Th$_{2}$Pd$_{3}$Ge$_{4}$ (Cmcm, No. 63) / PBEsol, quasi-harmonic to first order, at constant pressure, with the electrons' part, if any / molar heat capacity C$_{p}$ at room temperature using the PBEsol functional: 221.4 J/(mol K)
NbBeB (P-6m2, No. 187) / PBEsol, harmonic, at constant volume / harmonic lattice specific heat at 298 K computed with the PBEsol functional: 47.7 J/(mol K)
cubic Mg$_{2}$Sn, temperature: 600 / self-consistent phonons (a learned potential corrected by r²SCAN, on DFT's structure as the potential relaxed it when warm) / S$_{vib}$ (600 K, SCPH, r2SCAN-corrected MLIP): 151.5 J/(mol K) / lowest temperature of dynamical stability from SCPH with an r2SCAN-corrected MLIP: 0.0 K / anharmonicity score at 600 K for classical nuclei from SCPH with an r²SCAN-corrected ML potential: 0.32
TiTcB$_{4}$ (Immm, No. 71) / PBEsol, harmonic / ω$_{upper}$/ω$_{lower}$ for the first phonon band gap (PBEsol, 1 if none): 1.22 / phonon zero-point energy (ZPE) with the PBEsol functional: 92.2 meV/atom / vibrational entropy at 298 K (PBEsol): 79.2 J/(mol K) / harmonic lattice specific heat at 298 K computed with the PBEsol functional: 94.8 J/(mol K)
Y$_{3}$Cu$_{2}$Au (P-3m1, No. 164) / PBEsol / orientation-averaged linear thermal expansion coefficient α$_{L}$(300 K): 12.31 10⁻⁶/K / Grüneisen coefficient at a temperature of 300 K: 1.572 / molar heat capacity at constant pressure and 300 K: 151.56 J/(mol K) / third-law entropy at 298.15 K: 275.76 J/(mol K)
PbB2O4 (Pbcn) / r²SCAN, quasi-harmonic to first order, at constant pressure, with the electrons' part, if any / C$_{p}$(300 K) from r2SCAN: 109.2 J/(mol K); vs measured: PbB2O4 (phase not stated): heat capacity = 107.1 J/(mol K) (298 K)
KCl / LDA / orientation-averaged linear thermal expansion coefficient α$_{L}$(300 K): 29.80 10⁻⁶/K / Grüneisen coefficient at a temperature of 300 K: 1.533 / molar heat capacity at constant pressure and 300 K: 50.20 J/(mol K) / third-law entropy at 298.15 K: 78.08 J/(mol K); vs measured: linear thermal expansion coefficient = 36 10⁻⁶/K (sylvite), Grüneisen parameter = 1.46 (from thermal expansion, compressibility and heat capacity), heat capacity = 51.3 J/(mol K) (298.15 K, evaluated compilation), standard entropy = 83 J/(mol K) (298 K)
CdSnP$_{2}$ chalcopyrite / PET-MAD, harmonic, at constant volume, on a structure that the potential relaxed and DFT didn't / harmonic phonon heat capacity at 298 K calculated with a machine-learned potential: 91.2 J/(mol K)